RhAu2Zn2 [Cmmm]
functional: r2SCAN
hull distance: 26 meV per atom
crystal binding energy relative to isolated atoms: 3.34 eV/atom
DOS at EF: 0.23 per eV per atom
bare electronic specific heat coefficient γ: 2.75 mJ/(mol K²)
volumetric mass density: 13.44 g/cm³
formation energy with SOC: -0.299 eV/atom

doubly substituted NiSn (Ni → Ag at 5 of 10 Ni sites, Sn → Al at 5 of 10 Sn sites)
functional: r2SCAN
remark: it fails the test of stability
volume change relative to the constituent elements: 0.86 %
formation enthalpy: -0.1130 eV/atom
energy above competing phases: 0.2297 eV/atom

Sc3Zn2Al3 [Cmcm]
functional: r2SCAN
hull distance: 47 meV per atom
crystal binding energy relative to isolated atoms: 3.66 eV/atom
DOS at EF: 0.52 per eV per atom
bare electronic specific heat coefficient γ: 9.92 mJ/(mol K²)
volumetric mass density: 3.86 g/cm³

C15 LuFe2 [Fd-3m]
functional: r2SCAN
hull distance: 5 meV per atom
crystal binding energy relative to isolated atoms: 4.61 eV/atom
DOS at EF: 1.01 per eV per atom
bare electronic specific heat coefficient γ: 7.17 mJ/(mol K²)
volumetric mass density: 10.14 g/cm³

amorphous Se91Ga9
functional: r2SCAN+rVV10
remark: a learned potential made the glass
vibrational entropy at 300 K: 5.27 k_B per atom
ZPE: 24.7 meV per atom

CoAg [P-3m1]
functional: PBEsol+DMFT
electronic specific heat coefficient Cel/T: 27.74 mJ/(mol K²)

ScZrCS [P-6m2]
functional: r2SCAN
hull distance: 44 meV per atom
crystal binding energy relative to isolated atoms: 6.60 eV/atom
DOS at EF: 0.47 per eV per atom
bare electronic specific heat coefficient γ: 4.44 mJ/(mol K²)
volumetric mass density: 4.86 g/cm³

CaScRh2 [P4/mmm]
functional: PBEsol+DMFT
electronic specific heat coefficient Cel/T: 2.944 mJ/(mol K²)

BaNdV2O5 [P4/mmm], at the lattice parameters of BaNdMn2O5
functional: PBEsol+DMFT
electronic specific heat coefficient Cel/T: 58.932 mJ/(mol K²)

NiPt3 [Pmmm], at the lattice parameters of NiCu3
functional: PBEsol+DMFT
electronic specific heat coefficient Cel/T: 11.964 mJ/(mol K²)

gallium orthophosphate (GaPO4) [I-4]
functional: PBEsol
lowest zone-center optical phonon frequency (negative if imaginary): 127.4 cm^-1
average linear CTE at 300 K: 7.162 ppm/°C
Gruneisen gamma at 300 K: 0.281
heat capacity Cp at 300 K: 97.80 J/(mol K)
third-law entropy at 298.15 K: 106.98 J/(mol K)
measured: GaPO4 (alpha-quartz type, P3121): heat capacity = 92.4 J/(mol K) (single crystal, 298 K); GaPO4 (high-cristobalite, F-43m): linear thermal expansion coefficient = 7.17 10⁻⁶/K (powder, above the low-high cristobalite transition, high-temperature XRD); GaPO4 (trigonal, P3121): standard entropy = 104 J/(mol K)

MgFe2PdO6 [R3]
functional: r2SCAN+U
CV,m at 50 K: 14 J/(mol K)
CV,m at 100 K: 59 J/(mol K)
CV,m at 200 K: 142 J/(mol K)
CV,m at 298 K: 187 J/(mol K)
CV,m at 600 K: 231 J/(mol K)
CV,m at 1000 K: 242 J/(mol K)

Ir2GaAl [P4/mmm]
functional: r2SCAN, harmonic, at constant volume
CV(298 K) from r2SCAN harmonic phonons: 92.4 J/(mol K)

Ca2Mg12Al7 [P-3]
functional: r2SCAN
hull distance: 66 meV per atom
crystal binding energy relative to isolated atoms: 2.42 eV/atom
DOS at EF: 0.36 per eV per atom
bare electronic specific heat coefficient γ: 17.8 mJ/(mol K²)
volumetric mass density: 2.05 g/cm³

ScCoSi2 [Immm]
functional: r2SCAN
hull distance: 49 meV per atom
crystal binding energy relative to isolated atoms: 5.20 eV/atom
DOS at EF: 0.36 per eV per atom
bare electronic specific heat coefficient γ: 3.44 mJ/(mol K²)
volumetric mass density: 4.57 g/cm³

Mg7Zr2 [P-31m]
functional: r2SCAN
hull distance: 73 meV per atom
crystal binding energy relative to isolated atoms: 2.53 eV/atom
DOS at EF: 0.47 per eV per atom
bare electronic specific heat coefficient γ: 9.90 mJ/(mol K²)
volumetric mass density: 2.86 g/cm³

ScZrAg [C2/m]
functional: r2SCAN
hull distance: 52 meV per atom
crystal binding energy relative to isolated atoms: 4.32 eV/atom
DOS at EF: 0.62 per eV per atom
bare electronic specific heat coefficient γ: 4.35 mJ/(mol K²)
volumetric mass density: 6.38 g/cm³

amorphous Co74B19P7
functional: r2SCAN
remark: a learned potential made the glass
vibrational entropy at 300 K: 3.01 k_B per atom
ZPE: 49.1 meV per atom

ordered Hf0.5Zr0.5Al3 [I4mm]
functional: r2SCAN
hull distance: 0.0 meV per atom
crystal binding energy relative to isolated atoms: 4.68 eV/atom
DOS at EF: 0.26 per eV per atom
bare electronic specific heat coefficient γ: 2.44 mJ/(mol K²)
volumetric mass density: 5.26 g/cm³
formation energy with SOC: -0.482 eV/atom

Sc3CoSn [P63/mmc]
functional: r2SCAN
hull distance: 103 meV per atom
crystal binding energy relative to isolated atoms: 4.43 eV/atom
DOS at EF: 0.27 per eV per atom
bare electronic specific heat coefficient γ: 3.20 mJ/(mol K²)
volumetric mass density: 4.97 g/cm³
formation energy with SOC: -0.418 eV/atom

TaRu7 [Fm-3m]
functional: PBEsol+DMFT
electronic specific heat coefficient Cel/T: 19.672 mJ/(mol K²)

ScZrFe2Ge2C [Cm]
functional: r2SCAN
hull distance: 52 meV per atom
crystal binding energy relative to isolated atoms: 5.44 eV/atom
DOS at EF: 0.34 per eV per atom
bare electronic specific heat coefficient γ: 5.60 mJ/(mol K²)
volumetric mass density: 6.52 g/cm³

Sc3Ga5O12 [Ia-3d]
functional: r2SCAN
CV,m at 50 K: 42 J/(mol K)
CV,m at 100 K: 142 J/(mol K)
CV,m at 200 K: 292 J/(mol K)
CV,m at 298 K: 374 J/(mol K)
CV,m at 600 K: 460 J/(mol K)
CV,m at 1000 K: 484 J/(mol K)

Ti5NbZn6 [Immm]
functional: PBEsol+DMFT
electronic specific heat coefficient Cel/T: 40.21 mJ/(mol K²)

NbCo3 [Fmmm]
functional: PBEsol+DMFT
electronic specific heat coefficient Cel/T: 33.244 mJ/(mol K²)

CeMgNi2As2 [P-3m1]
functional: r2SCAN
hull distance: 23 meV per atom
crystal binding energy relative to isolated atoms: 4.29 eV/atom
DOS at EF: 0.65 per eV per atom
bare electronic specific heat coefficient γ: 9.24 mJ/(mol K²)
volumetric mass density: 7.09 g/cm³

RaTc2P2 [I4/mmm]
functional: r2SCAN
hull distance: 24 meV per atom
crystal binding energy relative to isolated atoms: 4.96 eV/atom
DOS at EF: 0.62 per eV per atom
bare electronic specific heat coefficient γ: 7.30 mJ/(mol K²)
volumetric mass density: 7.59 g/cm³
formation energy with SOC: -0.810 eV/atom

CaLaAg4 [Imm2]
functional: r2SCAN
hull distance: 0.0 meV per atom
crystal binding energy relative to isolated atoms: 3.21 eV/atom
DOS at EF: 0.57 per eV per atom
bare electronic specific heat coefficient γ: 8.10 mJ/(mol K²)
volumetric mass density: 7.11 g/cm³

K3Pb2NpTe6 [C2/m]
functional: r2SCAN+rVV10
hull distance: 35 meV per atom
crystal binding energy relative to isolated atoms: 3.36 eV/atom
DOS at EF: 0.39 per eV per atom
bare electronic specific heat coefficient γ: 11.2 mJ/(mol K²)
volumetric mass density: 5.79 g/cm³
formation energy with SOC: -0.915 eV/atom

Ti4Co7Ni [P2/m], at 10 GPa
functional: PBEsol+DMFT
electronic specific heat coefficient Cel/T: 56.89 mJ/(mol K²)

FeAs2 [Pnnm]
functional: r2SCAN
equilibrium volume at 300 K: 15.13 Å3/atom
mass density at 300 K: 7.53 g/cm³
static bulk modulus: 148 GPa
bulk modulus K at T = 0 K: 146 GPa
bulk modulus K at T = 300 K: 143 GPa
Cp(300 K): 68.1 J/(mol K)
measured: volume = 15.24 Å³/atom (diffraction), density = 7.477 g/cm³ (loellingite, X-ray density), heat capacity = 17.8 cal/(mol K) (283 to 373 K)

La5MgS8 [I-4]
functional: r2SCAN
hull distance: 69 meV per atom
crystal binding energy relative to isolated atoms: 5.53 eV/atom
DOS at EF: 0.39 per eV per atom
bare electronic specific heat coefficient γ: 12.9 mJ/(mol K²)
volumetric mass density: 4.90 g/cm³